Computed values

PET-OMAD-S (machine-learned potential) run on orthorhombic SrH2 finished: lowest optical phonon at the zone centre (negative if imaginary) = 78.39 cm⁻¹, mean linear thermal expansion coefficient at 300 K = 18.24 10⁻⁶/K, mean Grüneisen parameter at 300 K = 1.280, heat capacity at constant pressure at 300 K = 42.93 J/(mol K), entropy at 298.15 K = 47.91 J/(mol K) [experimental value: heat capacity = 9.61 cal/(mol K) (298.15 K), standard entropy = 50 J/(mol K)]
PET-OMAD-S (machine-learned potential) run on Nb3Cu (space group Pm-3n) finished: lowest optical phonon at the zone centre (negative if imaginary) = 69.25 cm⁻¹, mean linear thermal expansion coefficient at 300 K = 12.30 10⁻⁶/K, mean Grüneisen parameter at 300 K = 2.268, heat capacity at constant pressure at 300 K = 99.04 J/(mol K), entropy at 298.15 K = 157.04 J/(mol K)
PET-OMAD-S (machine-learned potential) run on GeSi5 (space group Imm2) finished: lowest optical phonon at the zone centre (negative if imaginary) = 108.6 cm⁻¹, mean linear thermal expansion coefficient at 300 K = 2.593 10⁻⁶/K, mean Grüneisen parameter at 300 K = 0.391, heat capacity at constant pressure at 300 K = 123.72 J/(mol K), entropy at 298.15 K = 133.02 J/(mol K)
PBEsol run on GaB2As2Sb (space group I-4m2) finished: lowest optical phonon at the zone centre (negative if imaginary) = 85.47 cm⁻¹, mean linear thermal expansion coefficient at 300 K = 5.391 10⁻⁶/K, mean Grüneisen parameter at 300 K = 0.845, heat capacity at constant pressure at 300 K = 121.92 J/(mol K), entropy at 298.15 K = 141.48 J/(mol K)
PBEsol run on Ta3Pd (space group Cmmm) finished: lowest optical phonon at the zone centre (negative if imaginary) = 61.34 cm⁻¹, mean linear thermal expansion coefficient at 300 K = 7.286 10⁻⁶/K, mean Grüneisen parameter at 300 K = 1.920, heat capacity at constant pressure at 300 K = 100.08 J/(mol K), entropy at 298.15 K = 155.52 J/(mol K)
PBEsol run on ordered Sn0.2Si0.8 (space group Imma) finished: lowest optical phonon at the zone centre (negative if imaginary) = 43.36 cm⁻¹, mean linear thermal expansion coefficient at 300 K = 0.947 10⁻⁶/K, mean Grüneisen parameter at 300 K = 0.144, heat capacity at constant pressure at 300 K = 21.18 J/(mol K), entropy at 298.15 K = 26.34 J/(mol K)
PBEsol run on C54 RuAl2 finished: lowest optical phonon at the zone centre (negative if imaginary) = 133.0 cm⁻¹, mean linear thermal expansion coefficient at 300 K = 8.049 10⁻⁶/K, mean Grüneisen parameter at 300 K = 1.670, heat capacity at constant pressure at 300 K = 65.04 J/(mol K), entropy at 298.15 K = 65.34 J/(mol K) [experimental value: heat capacity = 62.01 J/(mol K) (orthorhombic TiSi2 type, ceramic, 300 K, laser flash)]
PET-OMAD-S (machine-learned potential) run on CuIn3As2Se2 (space group P-4m2) finished: lowest optical phonon at the zone centre (negative if imaginary) = 40.40 cm⁻¹, mean linear thermal expansion coefficient at 300 K = 6.447 10⁻⁶/K, mean Grüneisen parameter at 300 K = 0.712, heat capacity at constant pressure at 300 K = 191.76 J/(mol K), entropy at 298.15 K = 319.44 J/(mol K)
PBEsol run on BaAgP (space group P-6m2) finished: lowest optical phonon at the zone centre (negative if imaginary) = 97.72 cm⁻¹, mean linear thermal expansion coefficient at 300 K = 14.62 10⁻⁶/K, thermal expansion coefficient across the c axis at 300 K = 12.04 10⁻⁶/K, thermal expansion coefficient along the c axis at 300 K = 19.78 10⁻⁶/K, mean Grüneisen parameter at 300 K = 1.610, heat capacity at constant pressure at 300 K = 73.17 J/(mol K)
PBEsol run on LaSF (space group P-6m2) finished: lowest optical phonon at the zone centre (negative if imaginary) = 137.4 cm⁻¹, mean linear thermal expansion coefficient at 300 K = 11.45 10⁻⁶/K, thermal expansion coefficient across the c axis at 300 K = 9.250 10⁻⁶/K, thermal expansion coefficient along the c axis at 300 K = 15.85 10⁻⁶/K, mean Grüneisen parameter at 300 K = 1.622, heat capacity at constant pressure at 300 K = 69.33 J/(mol K)
r²SCAN run on NbPd (space group P4/mmm) finished: lowest optical phonon at the zone centre (negative if imaginary) = 141.9 cm⁻¹, mean linear thermal expansion coefficient at 300 K = 8.890 10⁻⁶/K, thermal expansion coefficient across the c axis at 300 K = 8.357 10⁻⁶/K, thermal expansion coefficient along the c axis at 300 K = 9.957 10⁻⁶/K, mean Grüneisen parameter at 300 K = 2.200, heat capacity at constant pressure at 300 K = 49.40 J/(mol K)
PET-OMAD-S (machine-learned potential) run on InB3N4 (space group P-43m) finished: lowest optical phonon at the zone centre (negative if imaginary) = 279.7 cm⁻¹, mean linear thermal expansion coefficient at 300 K = 4.804 10⁻⁶/K, mean Grüneisen parameter at 300 K = 1.362, heat capacity at constant pressure at 300 K = 110.88 J/(mol K), entropy at 298.15 K = 77.128 J/(mol K)
r²SCAN run on tetragonal SrCuO2 finished: lowest optical phonon at the zone centre (negative if imaginary) = 152.2 cm⁻¹, mean linear thermal expansion coefficient at 300 K = 12.27 10⁻⁶/K, mean Grüneisen parameter at 300 K = 1.600, heat capacity at constant pressure at 300 K = 88.32 J/(mol K), entropy at 298.15 K = 95.76 J/(mol K)
PET-OMAD-S (machine-learned potential) run on CdY2Ag (space group Fm-3m) finished: lowest optical phonon at the zone centre (negative if imaginary) = 64.77 cm⁻¹, mean linear thermal expansion coefficient at 300 K = 15.53 10⁻⁶/K, mean Grüneisen parameter at 300 K = 1.745, heat capacity at constant pressure at 300 K = 100.20 J/(mol K), entropy at 298.15 K = 187.76 J/(mol K)
PBEsol run on L12 NbZn3 finished: lowest optical phonon at the zone centre (negative if imaginary) = 149.2 cm⁻¹, mean linear thermal expansion coefficient at 300 K = 10.42 10⁻⁶/K, mean Grüneisen parameter at 300 K = 1.646, heat capacity at constant pressure at 300 K = 96.60 J/(mol K), entropy at 298.15 K = 129.20 J/(mol K)
PBEsol run on K4CdAs2 (space group R-3m) finished: lowest optical phonon at the zone centre (negative if imaginary) = 37.08 cm⁻¹, mean linear thermal expansion coefficient at 300 K = 27.02 10⁻⁶/K, thermal expansion coefficient across the c axis at 300 K = 35.44 10⁻⁶/K, thermal expansion coefficient along the c axis at 300 K = 10.18 10⁻⁶/K, mean Grüneisen parameter at 300 K = 1.193, heat capacity at constant pressure at 300 K = 175.49 J/(mol K)
r²SCAN run on LaAg2Al3 (space group P6/mmm) finished: lowest optical phonon at the zone centre (negative if imaginary) = 94.31 cm⁻¹, mean linear thermal expansion coefficient at 300 K = 14.39 10⁻⁶/K, thermal expansion coefficient across the c axis at 300 K = 15.66 10⁻⁶/K, thermal expansion coefficient along the c axis at 300 K = 11.84 10⁻⁶/K, mean Grüneisen parameter at 300 K = 1.986, heat capacity at constant pressure at 300 K = 144.84 J/(mol K)
PET-OMAD-S (machine-learned potential) run on Ta2Nb (space group I4/mmm) finished: lowest optical phonon at the zone centre (negative if imaginary) = 124.9 cm⁻¹, mean linear thermal expansion coefficient at 300 K = 8.101 10⁻⁶/K, mean Grüneisen parameter at 300 K = 1.758, heat capacity at constant pressure at 300 K = 73.56 J/(mol K), entropy at 298.15 K = 124.32 J/(mol K)
PET-OMAD-S (machine-learned potential) run on CaMg2BiAs (space group P3m1) finished: lowest optical phonon at the zone centre (negative if imaginary) = 81.56 cm⁻¹, mean linear thermal expansion coefficient at 300 K = 17.44 10⁻⁶/K, thermal expansion coefficient across the c axis at 300 K = 14.46 10⁻⁶/K, thermal expansion coefficient along the c axis at 300 K = 23.40 10⁻⁶/K, mean Grüneisen parameter at 300 K = 1.443, heat capacity at constant pressure at 300 K = 120.80 J/(mol K)
PBEsol run on Ir2Si (space group Fm-3m) finished: lowest optical phonon at the zone centre (negative if imaginary) = 160.6 cm⁻¹, mean linear thermal expansion coefficient at 300 K = 6.167 10⁻⁶/K, mean Grüneisen parameter at 300 K = 1.976, heat capacity at constant pressure at 300 K = 69.57 J/(mol K), entropy at 298.15 K = 92.49 J/(mol K) [experimental value: Ir2Si (Pnma): linear thermal expansion coefficient = 9.37 10⁻⁶/K (powder, 298 to 1373 K, high-temperature X-ray diffraction)]
PBEsol run on L12 NbAl3 finished: lowest optical phonon at the zone centre (negative if imaginary) = 216.2 cm⁻¹, mean linear thermal expansion coefficient at 300 K = 12.41 10⁻⁶/K, mean Grüneisen parameter at 300 K = 2.012, heat capacity at constant pressure at 300 K = 92.44 J/(mol K), entropy at 298.15 K = 103.00 J/(mol K)
PBEsol run on RuRhAl2 (space group P4/mmm) finished: lowest optical phonon at the zone centre (negative if imaginary) = 152.9 cm⁻¹, mean linear thermal expansion coefficient at 300 K = 7.868 10⁻⁶/K, thermal expansion coefficient across the c axis at 300 K = 7.492 10⁻⁶/K, thermal expansion coefficient along the c axis at 300 K = 8.618 10⁻⁶/K, mean Grüneisen parameter at 300 K = 1.820, heat capacity at constant pressure at 300 K = 90.44 J/(mol K)
r²SCAN run on YB2C2 (space group I4/mcm) finished: lowest optical phonon at the zone centre (negative if imaginary) = 162.0 cm⁻¹, mean linear thermal expansion coefficient at 300 K = 5.911 10⁻⁶/K, mean Grüneisen parameter at 300 K = 1.234, heat capacity at constant pressure at 300 K = 71.75 J/(mol K), entropy at 298.15 K = 61.35 J/(mol K)
PBEsol run on In3BN2P2 (space group P-4m2) finished: lowest optical phonon at the zone centre (negative if imaginary) = 67.91 cm⁻¹, mean linear thermal expansion coefficient at 300 K = 4.071 10⁻⁶/K, mean Grüneisen parameter at 300 K = 0.698, heat capacity at constant pressure at 300 K = 160.96 J/(mol K), entropy at 298.15 K = 184.40 J/(mol K)
PBEsol run on MgNbRuIr (space group F-43m) finished: lowest optical phonon at the zone centre (negative if imaginary) = 183.3 cm⁻¹, mean linear thermal expansion coefficient at 300 K = 6.632 10⁻⁶/K, mean Grüneisen parameter at 300 K = 1.758, heat capacity at constant pressure at 300 K = 91.96 J/(mol K), entropy at 298.15 K = 113.16 J/(mol K)
r²SCAN run on Nb2MoRu (space group Fm-3m) finished: lowest optical phonon at the zone centre (negative if imaginary) = 194.8 cm⁻¹, mean linear thermal expansion coefficient at 300 K = 5.316 10⁻⁶/K, mean Grüneisen parameter at 300 K = 1.601, heat capacity at constant pressure at 300 K = 94.64 J/(mol K), entropy at 298.15 K = 116.44 J/(mol K)
PET-OMAD-S (machine-learned potential) run on Ag2GaBS4 (space group I-4) finished: lowest optical phonon at the zone centre (negative if imaginary) = 36.57 cm⁻¹, mean linear thermal expansion coefficient at 300 K = 5.063 10⁻⁶/K, mean Grüneisen parameter at 300 K = 0.637, heat capacity at constant pressure at 300 K = 171.76 J/(mol K), entropy at 298.15 K = 236.96 J/(mol K)
PET-OMAD-S (machine-learned potential) run on GaAl2N2As (space group P21) finished: lowest optical phonon at the zone centre (negative if imaginary) = 113.5 cm⁻¹, mean linear thermal expansion coefficient at 300 K = 4.285 10⁻⁶/K, mean Grüneisen parameter at 300 K = 0.762, heat capacity at constant pressure at 300 K = 114.24 J/(mol K), entropy at 298.15 K = 109.44 J/(mol K)
r²SCAN run on 2H-GaSb finished: lowest optical phonon at the zone centre (negative if imaginary) = 41.38 cm⁻¹, mean linear thermal expansion coefficient at 300 K = 6.564 10⁻⁶/K, thermal expansion coefficient across the c axis at 300 K = 6.269 10⁻⁶/K, thermal expansion coefficient along the c axis at 300 K = 7.156 10⁻⁶/K, mean Grüneisen parameter at 300 K = 0.771, heat capacity at constant pressure at 300 K = 47.72 J/(mol K) [experimental value: GaSb (F-43m): Grüneisen parameter = 0.75 (high-temperature value, thermal expansion), heat capacity = 48.5 J/(mol K) (298.15 K); GaSb (cubic, F-43m): linear thermal expansion coefficient = 6.1 10⁻⁶/K (single crystal, 300 K); GaSb (zincblende, F-43m): linear thermal expansion coefficient = 6.02 10⁻⁶/K (300 K), linear thermal expansion coefficient = 6.9 10⁻⁶/K (300 K)]
r²SCAN run on LuSbO4 (space group Cmmm) finished: lowest optical phonon at the zone centre (negative if imaginary) = 108.4 cm⁻¹, mean linear thermal expansion coefficient at 300 K = 3.051 10⁻⁶/K, mean Grüneisen parameter at 300 K = 0.686, heat capacity at constant pressure at 300 K = 113.52 J/(mol K), entropy at 298.15 K = 117.18 J/(mol K)
PBEsol run on 4H-Cu (space group P63/mmc) finished: lowest optical phonon at the zone centre (negative if imaginary) = 78.91 cm⁻¹, mean linear thermal expansion coefficient at 300 K = 14.09 10⁻⁶/K, mean Grüneisen parameter at 300 K = 2.026, heat capacity at constant pressure at 300 K = 24.27 J/(mol K), entropy at 298.15 K = 31.57 J/(mol K) [experimental value: Cu (Fm-3m): heat capacity = 24.4 J/(mol K) (297 K, commercially pure), standard entropy = 33.2 J/(mol K) (298.15 K, evaluated compilation); Cu (cubic, Fm-3m): linear thermal expansion coefficient = 17 10⁻⁶/K (298 K); Cu (fcc, Fm-3m): Grüneisen parameter = 2]
PET-OMAD-S (machine-learned potential) run on AlAsO4 (space group Cmmm) finished: lowest optical phonon at the zone centre (negative if imaginary) = 142.1 cm⁻¹, mean linear thermal expansion coefficient at 300 K = 5.940 10⁻⁶/K, mean Grüneisen parameter at 300 K = 1.236, heat capacity at constant pressure at 300 K = 100.20 J/(mol K), entropy at 298.15 K = 75.78 J/(mol K)